Calculated properties

Sr2PdZn6 intermetallic in P-3m1; r2SCAN; modulus of the zinc nuclear quadrupole coupling e²Qq/h 8.05 MHz; highest ν_NQR(Zn) 2.24 MHz
Ti2CrB2 (titanium chromium boride) in P4/mbm; r2SCAN; elastic tensor component C11 449 GPa; elastic tensor component C12 101 GPa; elastic tensor component C13 104 GPa; elastic tensor component C33 372 GPa; elastic tensor component C44 204 GPa; elastic tensor component C66 182 GPa
CuZn2Ga intermetallic in P4/mmm; r2SCAN (remark: doubtful); average electron speed at the Fermi level 9.686 10⁵ m/s
β-beryllia; HSE06; calculated energy gap 9.10 eV; vs measured: BeO (P63mc): band gap 10.4 eV
Tl2MgNpSe4 (thallium magnesium neptunium selenide) in P2/m; r2SCAN+rVV10; dNN(Mg–Se) 2.79 angstrom; dNN(Np–Se) 2.79 angstrom; dNN(Tl–Se) 3.25 angstrom
(010)-oriented orthorhombic zinc silicon nitride surface in Pna21, terminated by N over ZnSi, from the bulk band edges; HSE06; surface electron affinity χ 2.28 eV
Sr6RhAu in C2/m; r2SCAN+rVV10; elastic tensor component C46 0.5 GPa
GdVO4 in I41/amd; Boltzmann equation in the hybrid HSE06 (remark: without scattering by spins); lattice thermal conductivity anisotropy κ_max/κ_min at 300 K (HSE06) 1.26; smallest principal value of the lattice thermal conductivity tensor at 300 K (HSE06) 7.10 W/mK; average lattice thermal conductivity at 300 K from the Boltzmann transport equation (HSE06) 7.71 W/mK; vs measured: thermal conductivity 12.3 W/(m K) (along c, 300 K, steady-state longitudinal heat flow)
X1-yttrium monosilicate, Zr_Y defect, Wyckoff position 4e at (0.03, 0.13, 0.23); HSE06; transition level ε(+/0) measured from the VBM 5.20 eV; transition level ε(+/0) measured down from the CBM 1.32 eV; transition level ε(0/-) measured from the VBM 5.77 eV; transition level ε(0/-) measured down from the CBM 0.75 eV
HfTiZn17 in R3m; r2SCAN; volume dependence of the magnetic moment, ∂ln m/∂ln V 7.57; bulk modulus of elasticity 104 GPa
MgFeTi4O10 in Amm2, at 300 K; r2SCAN+U; κL 7.6 W/mK; κL (isotopically pure) 7.6 W/mK; κph with boundary scattering for 100 nm grains 4.8 W/mK; lattice thermal diffusivity αL 2.8 mm²/s; CV 2.68 MJ/(m³ K); heat-capacity-weighted anharmonic phonon linewidth as a percentage of frequency 3.0
Ti(0001) on an anti-rutile-type Ti2N(110) substrate; r2SCAN+rVV10; ideal work of separation 4.40 J/m²; interfacial work of adhesion (bounded above by 2γ of the metal) 4.40 J/m²; contact angle 34 °; interlayer distance at the interface 1.52 angstrom